Simulation summary

Ca$_2$InSnN (space group P4/mmm)
functional: DFT-r2SCAN
bulk modulus K: 65 GPa

Ti2Mn2Rh2GaAl (space group P-4m2)
functional: DFT-r2SCAN
bulk modulus K: 150 GPa

Mg$_3$CdTe$_4$ (space group P$\bar{4}$m2)
functional: r2SCAN+rVV10
bulk modulus K: 40 GPa

V12Fe5B2 (space group Cmmm)
functional: DFT-r2SCAN
bulk modulus K: 156 GPa

Mn2Zn6Ga (space group Fmmm)
functional: DFT-r2SCAN
bulk modulus K: 90 GPa

Na$_2$AuSn$_3$ (space group P6$_3$/mmc)
functional: DFT-r2SCAN
bulk modulus K: 42 GPa

BaCoRuAs$_2$ (space group I$\bar{4}$m2)
functional: DFT-r2SCAN
bulk modulus K: 86 GPa

MgHgTe$_2$ (space group R3m)
functional: r2SCAN+rVV10
bulk modulus K: 41 GPa

Ba$_3$Ta$_2$Si$_2$N$_8$ (space group Pca2$_1$)
functional: DFT-r2SCAN
bulk modulus K: 82 GPa

CrMn2SbN (space group P4/mmm)
functional: DFT-r2SCAN
bulk modulus K: 92 GPa

otavite (CdCO$_3$) (space group R$\bar{3}$c)
functional: vdW-DF-cx, Reuss's bound, as under hydrostatic pressure
bulk modulus K: 94 GPa
measured: bulk modulus 97 GPa (calcite structure, powder, 300 K, high-pressure energy-dispersive XRD)

CaZnGe$_2$N$_4$ (space group I$\bar{4}$)
functional: DFT-r2SCAN
bulk modulus K: 143 GPa

Ti$_3$Nb$_3$Sn$_2$ (space group R32)
functional: DFT-r2SCAN
bulk modulus K: 143 GPa

NbPdSi (space group I4mm)
functional: SevenNet-l3i5 (machine-learned potential)
bulk modulus K: 174 GPa

BaMnRuH$_6$ (space group P6$_3$mc)
functional: DFT-r2SCAN
bulk modulus K: 49 GPa

Fe2Pd4Pt3 (space group C2/m)
functional: DFT-r2SCAN
bulk modulus K: 210 GPa

La$_2$Ir$_2$AlGa$_2$ (space group Cm)
functional: DFT-PBEsol
bulk modulus K: 108 GPa

Ti$_2$Ag$_5$Au (space group Cmmm)
functional: DFT-PBEsol
bulk modulus K: 139 GPa

Y$_2$MgAu$_4$Al$_3$ (space group P$\bar{4}$m2)
functional: DFT-r2SCAN
bulk modulus K: 101 GPa

SnBS3 (space group P21/c)
functional: r2SCAN+rVV10
bulk modulus K: 23 GPa

Na$_4$AuBr$_3$ (space group Cmmm)
functional: GAM
bulk modulus K: 17 GPa

ZrNi$_2$As (space group P6$_3$/mmc)
functional: DFT-r2SCAN
bulk modulus K: 175 GPa

LaNi$_3$Zn$_2$ (space group P6/mmm)
functional: DFT-r2SCAN
bulk modulus K: 122 GPa

ScPdSn (space group P$\bar{6}$2c)
functional: DFT-r2SCAN
bulk modulus K: 114 GPa